C10H10Br6IN2P in #12, at 3 GPa / PET-MAD-S 1.6+D3(BJ) (machine-learned potential) / mean atomic volume 14 Å^3/atom
BaZr4Tc3Sb in P4/nmm / DFT-r2SCAN / mean atomic volume 23 Å^3/atom
Co(O2)F2 in P2/c / r2SCAN+U+rVV10 / mean atomic volume 14 Å^3/atom
Cu3TiS4 in #121 / r2SCAN+rVV10 / mean atomic volume 18 Å^3/atom
GePb8C in #160 / DFT-HSE06 / mean atomic volume 35 Å^3/atom
MnIrCoSn in #216, +2% strain applied along the [110] axis / CHGNet 0.3.0 (machine-learned potential) / mean atomic volume 15 Å^3/atom
Na2PuO4 in #55 / DFT-r2SCAN / mean atomic volume 13 Å^3/atom
fergusonite YNbO4 / DFT-r2SCAN / mean atomic volume 12 Å^3/atom; vs lab value: volume 12.22 Å³/atom (diffraction)
K2ScBO4 in I-4 / optPBE-vdW / mean atomic volume 14 Å^3/atom
GdBrCl in R3m / r2SCAN+rVV10 / mean atomic volume 28 Å^3/atom
InAl2AsPSb in #5 / revPBE0 / mean atomic volume 26 Å^3/atom
Ba2VO(PO4)2 in #15 / r2SCAN+U / mean atomic volume 15 Å^3/atom; vs lab value: Ba2VO(PO4)2 (C2): volume 15.30 Å³/atom (diffraction)
Cu2SbPS8 in C2 / PBEsol+D3(BJ) / mean atomic volume 21 Å^3/atom
α-BeSO4 / PET-MAD-S 1.6 (machine-learned potential) / mean atomic volume 12 Å^3/atom; vs lab value: volume 11.59 Å³/atom (diffraction)
GeSb2Se5 in #12 / r2SCAN+rVV10 / mean atomic volume 29 Å^3/atom
CuMnScSe3 in #11 / DFT-r2SCAN / mean atomic volume 20 Å^3/atom
1T-TiTe2 / HSE06+D3(BJ) / mean atomic volume 24 Å^3/atom; vs lab value: volume 26.76 Å³/atom (diffraction)
CaNi2Rh3 in #191 / DFT-r2SCAN / mean atomic volume 15 Å^3/atom
In2SnI8 in #12 / r2SCAN+rVV10 / mean atomic volume 43 Å^3/atom
PdCrS4 in #10 / rev-vdW-DF2 / mean atomic volume 17 Å^3/atom
beta-Al2TiO5 in Cmcm, -0.75% biaxial strain in the (100) plane / PET-MAD-S 1.6 (machine-learned potential) / mean atomic volume 10 Å^3/atom
ScNiAl in #189 / optPBE-vdW / mean atomic volume 16 Å^3/atom
Ba2CaMgC4O12 in #6 / DFT-PBEsol / mean atomic volume 13 Å^3/atom
PbB2ZrS5O in #1 / DFT-PBEsol / mean atomic volume 20 Å^3/atom